First-principles data

DFT-HSE06 run on TlNaCl4 (P21/c, monoclinic) finished: computed VBM–CBM gap = 2.97 eV
HSE06@PBE run on CdBeSeTe (Pmm2, orthorhombic) finished: computed VBM–CBM gap = 1.80 eV
PBE0@PBE run on elpasolite caesium sodium bismuth chloride, at the lattice parameters of Cs2AgBiCl6 finished: computed VBM–CBM gap = 5.40 eV; vs experiment: unstrained Cs2NaBiCl6 (Fm-3m): optical gap 3.42 eV (UV-vis absorption)
DFT-HSE06 run on Ba2C2O4F2 (C2/m, monoclinic) finished: computed VBM–CBM gap = 5.23 eV